We ran DFT (r2SCAN) on thortveitite-type indium disilicate and found that its frequency shift per unit pressure of the highest Gamma-point phonon is 5.39 cm⁻¹ per GPa, its mode Grüneisen parameter of the highest-frequency zone-center phonon is 0.79, its dω/dP of the highest-frequency Raman mode is 6.97 cm⁻¹ per GPa, its smallest zone-centre mode Grüneisen parameter γ_i (ω > 50 cm⁻¹) is -2.91, its bulk modulus under hydrostatic pressure is 168 GPa and its frequency of the highest optical mode at q = 0 neglecting LO–TO splitting is 1153 cm-1. In experiments on it, the highest zone-centre phonon is 1175 cm⁻¹ (infrared spectroscopy).